{"compound": "Ba6Te5Se", "space_group": "No. 12", "method": "r2SCAN+rVV10", "electron density of states mass [m_e]": 0.98, "effective density of conduction states at 300 K [per cm³]": 2.4e+19, "distance to the next conduction band [eV]": 0.35, "hole mass [m_e]": 0.69, "hole density of states mass [m_e]": 1.6, "effective density of valence states at 300 K [per cm³]": 4.9e+19}
{"compound": "K2CoF2Br2", "space_group": "C2/m", "system": "+2% biaxial strain in the (001) plane", "method": "CHGNet 0.3.0 (machine-learned potential)", "lowest optical phonon at the zone centre (negative if imaginary) [cm⁻¹]": 45.57}
{"compound": "Ti4C3As", "space_group": "P63/mmc", "method": "r²SCAN", "electrons per atom (filled shells, As 4p)": 3.7, "band centre from the Fermi level (filled shells, As 4p) [eV]": -3.68}
{"compound": "CsCaN3O6", "space_group": "No. 146", "system": "conduction-band electrons", "method": "r2SCAN+SOC", "remark": "The electrons are so heavy that they may hop rather than move in bands, which the calculation assumes", "Seebeck coefficient at 900 K (doping 1e+18 per cm³) [μV/K]": -856, "Seebeck coefficient at 900 K (doping 1e+19 per cm³) [μV/K]": -658, "Seebeck coefficient at 900 K (doping 1e+20 per cm³) [μV/K]": -460, "Seebeck coefficient at 900 K (doping 1e+21 per cm³) [μV/K]": -260}
{"compound": "SnPb2STe2", "space_group": "No. 156", "system": "+1.6% biaxial strain parallel to (0001), zero out-of-plane strain", "method": "DFT-LDA", "theoretical band gap [eV]": 0.2}
{"compound": "BGSe (BaGa4Se7)", "space_group": "No. 7", "method": "revPBE+D3", "theoretical band gap [eV]": 1.7, "lab value": "band gap 2.91 eV (80 K)"}
{"compound": "InTi7N2", "space_group": "No. 225", "method": "HSE", "density of states within about 0.2 eV of the Fermi level [states/eV per atom]": 0.889}
{"compound": "Au2BaBr8", "space_group": "No. 97", "method": "r2SCAN+rVV10", "field gradient Vzz (Ba) [×10²¹ V/m²]": 4.66, "field gradient's asymmetry (Ba)": 0.00, "quadrupole coupling size (Ba) [MHz]": 26.6, "highest NQR line (Ba) [MHz]": 13.3, "field gradient Vzz (Br) [×10²¹ V/m²]": 59.6, "field gradient's asymmetry (Br)": 0.21}
{"compound": "Ca6HfSe8", "space_group": "Fm-3m", "method": "GGA-PBEsol", "mean electron mass [electron masses]": 0.50}
{"compound": "Ag2SiTe3", "space_group": "No. 36", "method": "r2SCAN and r2SCAN+rVV10", "largest Pockels coefficient [pm/V]": 8.59, "largest n3r [pm/V]": 323, "largest n3r over the permittivity along the field [pm/V]": 24.2}
{"compound": "cadmium(II) selenide (CdSe)", "space_group": "No. 160", "system": "uniaxial strain ∥ [1-100]: -2%", "method": "r²SCAN", "lowest optical phonon at the zone centre (negative if imaginary) [cm⁻¹]": 23.56}
{"compound": "RbRa2BiO5", "space_group": "Immm", "method": "r2SCAN shifted to the HSE06 gap", "theoretical onset above band gap [eV]": 0.40, "onset of direct absorption at 10 per μm [eV]": 3.48, "direct absorption at 589 nm [per μm]": 0.00, "efficiency of an ideal solar cell 0.5 μm thick by direct absorption [%]": 4.3}